{"compound": "monoclinic Tl4CdHgSe4", "space_group": "P2/m", "method": "r2SCAN", "median energy of optical transitions [eV]": 3.581}
{"compound": "tetragonal La2PdAl10", "space_group": "I4/mmm", "method": "r2SCAN", "theoretical bandgap [eV]": 0.00}
{"compound": "Ba4Hf3S10", "space_group": "I4/mmm", "method": "r2SCAN+SOC", "remark": "The undoped crystal's own electrons and holes change the coefficient by 10 μV/K or more up to 10¹⁹ per cm³ at 900 K, and the second set's often at heavier doping and lower temperature too. Those values hang on the gap, and on giving electrons and holes the same relaxation time. r2SCAN usually makes a gap too narrow. HSE06 gives these bands a gap of 1.43 eV", "σ_a/τ (undoped, 600 K) [×10¹⁸ per Ω m s]": 0.0017, "σ_a/τ (undoped, 900 K) [×10¹⁸ per Ω m s]": 0.065}
{"compound": "trigonal Cd5HgS3Se3", "space_group": "P3m1", "system": "neutral Se monovacancy (V_Se) (next to 1 Cd and 3 Hg), calculated in a cell of 48 atoms", "method": "HSE06", "theoretical maximum gap around the Fermi energy [eV]": 1.046, "theoretical E_gap (HOMO-LUMO) [eV]": 1.046}
{"compound": "rhombohedral CsDyS2", "space_group": "R-3m", "method": "r2SCAN+rVV10", "vibrational free energy F_vib at T = 50 K [meV/atom]": 27, "vibrational free energy F_vib at T = 100 K [meV/atom]": 22, "vibrational free energy F_vib at T = 200 K [meV/atom]": -1, "vibrational free energy F_vib at T = 298 K [meV/atom]": -34, "vibrational free energy F_vib at T = 600 K [meV/atom]": -181, "vibrational free energy F_vib at T = 1000 K [meV/atom]": -435}
{"compound": "Fd-3m LaNi2(100) on I-42m Cu2WS4(001)", "method": "r2SCAN+rVV10", "d_min (film–substrate) [angstrom]": 2.11, "interfacial dipole [eV]": -1.66}
{"compound": "trigonal Ti4Mo4C3N5", "space_group": "P3m1", "method": "MS1", "remark": "doubtful: it includes the strain energy of another functional's geometry", "formation energy from the elements [eV/atom]": -0.67}
{"compound": "monoclinic TiMnSe4", "space_group": "C2/m", "system": "2D slab, layer count 1", "method": "PBEsol+DMFT", "maximum PM-phase persistent d-shell moment [μB]": 3.097, "largest instantaneous d-shell magnetic moment [μB]": 3.340}
{"compound": "tetragonal Ti4Co4Ge7", "space_group": "I4/mmm", "system": "(110) surface, spin polarisation off", "method": "r2SCAN", "surface energy γ [J/m^2]": 1.71}
{"compound": "monoclinic Ba2Au2Sn", "space_group": "C2/c", "method": "r2SCAN", "bandwidth of hyperbolic dispersion [eV]": 0.00, "absorptive part ε_2 of the interband dielectric function averaged from 800 to 2500 nm": 38}
{"compound": "hexagonal Y6AuSb2", "space_group": "P-62m", "method": "r2SCAN+rVV10", "DOS at the Fermi level (SOC included) [per eV per atom]": 0.62}
{"compound": "trigonal BaMnV2O8", "space_group": "P-3", "method": "r2SCAN+U", "energy above the hull (EAH) [meV/atom]": 5, "calculated density [g/cm^3]": 4.16}
{"compound": "LiAg3O2", "space_group": "Ibam", "method": "HSE06", "theoretical bandgap [eV]": 1.84}
{"compound": "monoclinic BaZnNpO5", "space_group": "C2/c", "method": "r2SCAN", "net magnetization [Bohr magnetons per atom]": 0.00}
{"compound": "tetragonal VIrCoGe", "space_group": "P4mm", "method": "LDA", "formation energy from the elements [eV/atom]": -0.18}
{"compound": "monoclinic RbMn2Se4", "space_group": "P2/m", "method": "r2SCAN", "B_0 [GPa]": 28}
{"compound": "trigonal InGeTe3", "space_group": "P-31m", "system": "(0001) surface, top layer 3 Te, then Ge", "method": "r2SCAN+rVV10", "surface energy γ [J/m^2]": 0.14}
{"compound": "orthorhombic Y2NiIrZn", "space_group": "Imm2", "method": "r2SCAN", "plasma energy ħω_p [eV]": 3.25, "root mean square (RMS) electron velocity on the Fermi surface [×10⁵ m/s]": 3.72, "ρλ [×10⁻¹⁶ Ω m²]": 19.7, "ω_p,min [eV]": 2.35, "ω_p,max [eV]": 4.43, "ρλ along the most favorable axis [×10⁻¹⁶ Ω m²]": 12.2}
{"compound": "tetragonal TiSn2O6", "space_group": "P4_2/mnm", "system": "N on the O site (N_O) (site 2 of 2), 1 out of 24", "method": "r2SCAN", "lattice parameter a [angstrom]": 4.712, "lattice constant c [angstrom]": 9.408, "average bond length at the dopant site (3 nearest neighbors) [angstrom]": 2.085, "ΔV/V (per-atom volumes) [%]": 0.610}
{"compound": "tetragonal CrTaO4", "space_group": "I4_1md", "method": "r2SCAN+U", "B_0 [GPa]": 233, "measured": "CrTaO4 (alloy, P42/mnm): bulk modulus = 181 GPa"}
{"compound": "rhombohedral CuCr2IO6", "space_group": "R3", "method": "CHGNet 0.3.0 (machine-learned potential)", "lowest q = 0 optical phonon frequency ν_opt (minus sign if imaginary) [cm⁻¹]": -98.75}
{"compound": "triclinic ZnIn2Se2S2", "space_group": "P1", "system": "Fe on the Zn site (Fe_Zn), at the defect's most favorable μ limit", "method": "r2SCAN+rVV10 with HSE06 band edges", "formation energy ΔE_f with the Fermi level at the center of the bandgap [eV]": 0.18}
{"compound": "ferruccite (NaBF4)", "method": "AM05", "theoretical minimum direct band gap [eV]": 8.14}
{"compound": "hexagonal TaNiGe", "space_group": "P6_3mc", "method": "PET-OMat-S (machine-learned potential)", "elastic constant C44 [GPa]": 86.54, "Poisson's ratio (Hill)": 0.294, "polycrystalline longitudinal elastic wave velocity v_l [km/s]": 4.950, "aggregate shear-wave velocity V_S [km/s]": 2.673, "Debye temperature Θ_D from the average sound velocity [K]": 363.4}